Task: estimate the SCAN result for alpha-CsHF2 (I4/mcm).
Answer: hole mass (harmonic mean over directions) 2.609 m_e

Q: What does DFT-PBEsol give for Al₃InP₄ (#115)?
A: The hole mass (harmonic mean over directions) is 0.309 m_e, the shear modulus (Hill average) is 41.64 GPa, the Young's modulus (Hill average) is 106.8 GPa, the elastic constant C11 is 146.5 GPa and the elastic constant C12 is 36.77 GPa.

Q: What does rSCAN give for rock-salt rubidium fluoride (#225) (at 2 GPa) (remark: doubtful)?
A: The hole mass (harmonic mean over directions) is 2.499 m_e.

Task: estimate the vdW-DF-cx result for antifluorite lithium selenide (#225).
Answer: hole mass (harmonic mean over directions) 0.592 m_e

Task: estimate the GLLB-SC result for CdPbSe₂ (#160).
Answer: hole mass (harmonic mean over directions) 0.706 m_e

Task: estimate the DFT-PBE result for yttrium oxyselenide (#164) (+2% uniaxial strain along [0001], other dimensions held).
Answer: hole mass (harmonic mean over directions) 0.633 m_e, energy relative to the unstrained cell 3.841 meV/atom and uniaxial stress, positive in tension 3.619 GPa

Q: What does DFT-PBEsol give for sphalerite zinc selenide (at 1 GPa)?
A: The hole mass (harmonic mean over directions) is 0.221 m_e.
Experimentally, ZnSe (F-43m) at ambient pressure has a hole mass of 0.6 m_e (density-of-states).

Task: estimate the TPSS result for ZnSr₂N₂ (#139) (remark: doubtful).
Answer: hole mass (harmonic mean over directions) 0.799 m_e

Task: estimate the DFT-PBEsol result for MgScSe2I (I-4m2).
Answer: hole mass (harmonic mean over directions) 1.210 m_e, shear modulus (Hill average) 12.46 GPa, Young's modulus (Hill average) 34.15 GPa, elastic constant C11 53.16 GPa and elastic constant C12 29.36 GPa

Q: What does rev-vdW-DF2 give for wurtzite ZnS (P63mc) (-3% biaxial strain in the (11-20) plane, other dimensions held)?
A: The hole mass (harmonic mean over directions) is 0.454 m_e.
Measurements on unstrained ZnS (P63mc) find a hole mass of 0.49 m_e (in the basal plane, top).

Task: estimate the DFT-PBE result for In₄P₃As (#38).
Answer: hole mass (harmonic mean over directions) 0.087 m_e

Q: What does GFN1-xTB (tight binding) give for 6H-silicon carbide (#186) (+1.5% uniaxial strain along [0001])?
A: The hole mass (harmonic mean over directions) is 1.002 m_e, the energy relative to the unstrained cell is 3.283 meV/atom and the uniaxial stress, positive in tension is 6.183 GPa.
Experimentally, unstrained SiC (6H, P63mc) has a hole mass of 1 m_e.